Computed values

r²SCAN predicts that WNbRbO6 [Cc] has a calculated density of 5.39 g/cm^3, a formation energy with respect to competing phases of -26 meV per atom and a cohesive energy of the solid of 6.19 eV/atom. rev-vdW-DF2 gives a freestanding sheet of SnSb2Te4 [R-3m] (1 ML) a calculated lowest direct band-gap energy E_dir of 0.833 eV. LDA predicts that φ-In2Ag has an electronic density of states near the Fermi level (within about 0.2 eV) of 0.378 states/eV per atom. r²SCAN gives WMoN2 [Pmm2] an atomic volume of 10.1 A^3/atom. r²SCAN predicts that the hexagonal yttrium oxysulphide(01-11) surface [P-3m1] has a surface IP of 5.40 eV. GGA-PBEsol gives CuK2CsSi4 [Ama2] a calculated density of 2.73 g/cm^3. GGA-PBEsol gives ordered Ba0.5Ca0.5Cl2 [C2/c] (compare: mixture) a volume V from the PBE functional revised for solids (PBEsol) of 29.30 A^3/atom and a PBEsol formation enthalpy ΔH_f at 0 K of -2.549 eV/atom. HSE03 predicts that a film, in (100) orientation, of CoMnF4 (thickness ≈ 10 Å, indexed as {110} in the underlying tetragonal cell) (remark: not the ground state) has a calculated energy band gap of 2.19 eV. r2SCAN+rVV10 gives UCs4O5 [I4/m] an atomic volume of 24.9 A^3/atom. the Bethe-Salpeter equation (on r2SCAN's bands) predicts that K3OBr [Pm-3m] has an E_b^BSE (lowest singlet exciton) of 0.634 eV, a splitting between the lowest singlet and the lowest bright exciton of 0.000 meV, a first bright exciton's total oscillator strength of 0.43 per nm³ and an E(S_1) − E(T_1) of 33.8 meV. r2SCAN+rVV10 gives corundum-type lutetium(III) sulfide a calculated minimum direct band gap of 3.11 eV. GGA-PBEsol predicts that cubic perovskite caesium calcium bromide has a lowest zone-centre optic mode frequency (negative when imaginary) of 28.91 cm-1. r²SCAN predicts that rutile nickel(II) fluoride [P4_2/mnm] has an atomic volume of 11.1 A^3/atom. In the lab, it shows a volume of 11.11 Å³/atom (diffraction). r2SCAN+U+rVV10 predicts that Ti2CsCl7 [I4_1/amd] has a current spin polarization P (maximized over direction) of 0.0 %, a largest altermagnetic band splitting of 0.00 eV, an average AM spin splitting of 0.000 eV and an energy of the lowest non-altermagnetic order relative to the lowest altermagnetic order of -7.4 meV per magnetic atom. GGA-PBEsol predicts that PbF2 [Fm-3m] has a G_Hill of 24.08 GPa, an E_Hill of 65.45 GPa, an elastic tensor component C11 of 113.1 GPa, an elastic tensor component C12 of 59.57 GPa, an elastic tensor component C44 of 22.44 GPa and a VRH Poisson's ratio of 0.359. Experimentally, it has a shear modulus of 22.97 GPa (fluorite, single crystal, 300 K, Hill average of single-crystal constants, ultrasonic pulse), a Young's modulus of 60.6 GPa (β), a C11 of 88.8 GPa (cubic, single crystal, 300 K), a C12 of 47.2 GPa (cubic, single crystal, 300 K), a C44 of 20.84 GPa (single crystal, single-crystal elastic measurement) and a Poisson's ratio of 0.334 (fluorite, single crystal, 298 K, Hill average of single-crystal constants, resonance). PBE+D3(BJ) predicts that Ga2TeSe [P3m1] (+1.2% biaxial strain in the (0001) plane) has an energy difference ΔE with respect to the unstrained lattice of 1.925 meV per atom and an average in-plane stress (σ_xx + σ_yy)/2 (tensile > 0) of 1.016 GPa.